Simulation summary

We ran LDA (VWN) on an ultrathin sheet of Ga$_{2}$S$_{2}$Te (R-3m, no. 166) (1-layer) and found that its electronic density of states near the Fermi level (within about 0.2 eV) is 0.253 states/eV per atom. When PtCo$_{3}$N (Pm-3m, no. 221) (-2% biaxial strain parallel to (001)) is calculated with PBEsol, the electronic density of states near the Fermi level (within about 0.2 eV) is 1.039 states/eV per atom, the spin polarisation near the Fermi level is -57.34 %, the highest spin moment of any atom is 1.500 μB, the strain energy per atom is 14.07 meV/atom and the mean in-plane normal stress in the tension-positive convention is -11.05 GPa. We ran LDA on CrB-type YGe and found that its electronic density of states near the Fermi level (within about 0.2 eV) is 0.487 states/eV per atom and its Fermi velocity averaged over the Fermi surface is 4.634 10⁵ m/s. When the (010) surface of ZrCoSi (Pnma) (5.7 Å film) is calculated with LDA, the electronic density of states near the Fermi level (within about 0.2 eV) is 0.815 states/eV per atom. When Lu$_{4}$CTe$_{3}$ (Cmmm, no. 65) is calculated with PBEsol, the electronic density of states near the Fermi level (within about 0.2 eV) is 0.340 states/eV per atom. When V3NbRu2 (P4/mmm) (on the lattice of V3NbFe2) is calculated with SCAN+rVV10, the electronic density of states near the Fermi level (within about 0.2 eV) is 0.894 states/eV per atom. We ran HSE06 on Na$_{2}$Zn$_{2}$GeSn (P-6m2, no. 187) and found that its electronic density of states near the Fermi level (within about 0.2 eV) is 0.241 states/eV per atom. When a (010) slab of GaFe$_{2}$Mn (Immm, no. 71) (film thickness 10.0 Å) is calculated with HSE06, the electronic density of states near the Fermi level (within about 0.2 eV) is 0.279 states/eV per atom, the spin polarisation near the Fermi level is -2.52 % and the highest spin moment of any atom is 4.278 μB. We ran AM05 on the (11-20) surface of HfZr3Sb2P2 (P3m1) (9.5 Å film) and found that its electronic density of states near the Fermi level (within about 0.2 eV) is 0.444 states/eV per atom. When Ni$_{2}$CoHf$_{3}$Si$_{3}$ (P3m1, no. 156) is calculated with HSE06, the electronic density of states near the Fermi level (within about 0.2 eV) is 0.345 states/eV per atom. When the (11-20) surface of Pd2AgCuIn (R3m) (8.7 Å film) is calculated with PBEsol (remark: doubtful: the cells may differ in a second way, such as a distortion that only some of them made, so their differences needn't come from the stated change), the electronic density of states near the Fermi level (within about 0.2 eV) is 0.449 states/eV per atom. When a (100) slab of In$_{4}$SbSe$_{3}$ (I4/mmm, no. 139) (film thickness 8.8 Å) is calculated with LDA, the electronic density of states near the Fermi level (within about 0.2 eV) is 0.355 states/eV per atom. We ran LDA on SnCuAu (I4/mmm, no. 139) and found that its electronic density of states near the Fermi level (within about 0.2 eV) is 0.285 states/eV per atom. We ran LDA on a (001) film of Al (about 12 Å thick, with Cu for the outermost Al) and found that its electronic density of states near the Fermi level (within about 0.2 eV) is 0.368 states/eV per atom. We ran r2SCAN+rVV10+SOC on Cu2CdPbS2Se2 (#5) (using the Cu2CdGeS2Se2 cell parameters) and found that its electronic density of states near the Fermi level (within about 0.2 eV) is 0.086 states/eV per atom. We ran PBEsol on Al$_{2}$CdMn (I4/mmm, no. 139) (in the MnGaAl$_{2}$ lattice) and found that its electronic density of states near the Fermi level (within about 0.2 eV) is 0.279 states/eV per atom, its Fermi velocity averaged over the Fermi surface is 3.196 10⁵ m/s, its spin polarisation near the Fermi level is 54.65 %, its highest spin moment of any atom is 1.230 μB, its magnetocrystalline anisotropy energy E$_{MCA}$ (positive favors an easy axis) is 0.007 meV/atom and its magneto-crystalline anisotropy energy (MAE) per volume (positive values favour an easy axis) is 0.087 MJ/m³. We ran PBEsol on CoPdZn2N (P4/mmm) and found that its electronic density of states near the Fermi level (within about 0.2 eV) is 0.557 states/eV per atom, its G$_{H}$ is 42.63 GPa, its Hill Young's modulus E$_{H}$ is 117.7 GPa, its C$_{11}$ is 196.7 GPa, its C$_{12}$ is 107.3 GPa and its C$_{13}$ is 136.3 GPa. When In$_{5}$AgCa (P4/mmm, no. 123) is calculated with r2SCAN, the electronic density of states near the Fermi level (within about 0.2 eV) is 0.393 states/eV per atom. When Zn$_{2}$AgLi (Fm-3m, no. 225) is calculated with AM05, the electronic density of states near the Fermi level (within about 0.2 eV) is 0.247 states/eV per atom and the Fermi velocity averaged over the Fermi surface is 12.84 10⁵ m/s. We ran PBEsol on an ultrathin sheet of TiSnS$_{2}$Se$_{2}$ and found that its electronic density of states near the Fermi level (within about 0.2 eV) is 0.160 states/eV per atom. We ran PBEsol on a (110) film of YAu2In (about 7 Å thick) and found that its electronic density of states near the Fermi level (within about 0.2 eV) is 0.469 states/eV per atom. We ran PBEsol on hexagonal Ta$_{2}$N (P-31m, no. 162) (-0.75% biaxial strain parallel to (0001)) and found that its electronic density of states near the Fermi level (within about 0.2 eV) is 0.347 states/eV per atom, its strain energy per atom is 2.247 meV/atom and its mean in-plane normal stress in the tension-positive convention is -3.469 GPa. When InRu$_{4}$Nb$_{3}$ (R-3m, no. 166) is calculated with r2SCAN+D3(BJ)-ATM, the electronic density of states near the Fermi level (within about 0.2 eV) is 0.981 states/eV per atom. When Heusler NbCo2Al (Fm-3m) is calculated with PBEsol, the electronic density of states near the Fermi level (within about 0.2 eV) is 0.353 states/eV per atom, the Fermi velocity averaged over the Fermi surface is 3.096 10⁵ m/s, the spin polarisation near the Fermi level is 52.12 % and the highest spin moment of any atom is 1.014 μB. Experimentally, NbCo2Al (Fm-3m) has an ordered moment of 0.67 μB (for Co). When TiTaNb2N4 (P4mm) is calculated with PBEsol, the electronic density of states near the Fermi level (within about 0.2 eV) is 0.435 states/eV per atom, the G$_{H}$ is 156.5 GPa, the Hill Young's modulus E$_{H}$ is 404.9 GPa, the C$_{11}$ is 536.5 GPa, the C$_{12}$ is 298.8 GPa and the C$_{13}$ is 184.3 GPa. When rutile-type IrO$_{2}$ (uniaxial strain ∥ [100]: -1%) is calculated with WC, the electronic density of states near the Fermi level (within about 0.2 eV) is 0.483 states/eV per atom. We ran PBEsol on SrAg$_{2}$O$_{2}$ (P-3m1, no. 164) and found that its electronic density of states near the Fermi level (within about 0.2 eV) is 0.489 states/eV per atom, its G$_{H}$ is 29.07 GPa, its Hill Young's modulus E$_{H}$ is 79.38 GPa, its C$_{11}$ is 136.3 GPa, its C$_{12}$ is 67.68 GPa and its C$_{13}$ is 89.33 GPa. We ran r2SCAN+SOC on Nb4Ta3Mo2 (P-3m1) (at 4 GPa) (remark: doubtful) and found that its electronic density of states near the Fermi level (within about 0.2 eV) is 0.975 states/eV per atom. When AlZnCuO$_{3}$ (P3m1, no. 156) is calculated with optB88-vdW, the electronic density of states near the Fermi level (within about 0.2 eV) is 0.337 states/eV per atom. We ran PBEsol on NiSrSi (P4/nmm, no. 129) (-1% biaxial strain parallel to (001)) and found that its electronic density of states near the Fermi level (within about 0.2 eV) is 0.585 states/eV per atom, its strain energy per atom is 1.380 meV/atom and its mean in-plane normal stress in the tension-positive convention is -0.939 GPa. We ran PBEsol on WHf$_{2}$N$_{3}$ (Immm, no. 71) and found that its electronic density of states near the Fermi level (within about 0.2 eV) is 0.360 states/eV per atom, its G$_{H}$ is 86.07 GPa, its Hill Young's modulus E$_{H}$ is 236.3 GPa, its Hill-averaged Poisson ratio is 0.373, its longitudinal wave velocity of the polycrystalline aggregate is 5.356 km s⁻¹ and its polycrystalline shear wave velocity is 2.412 km s⁻¹. We ran r2SCAN on Cu$_{4}$CaP$_{2}$ (R-3m, no. 166) and found that its electronic density of states near the Fermi level (within about 0.2 eV) is 0.179 states/eV per atom.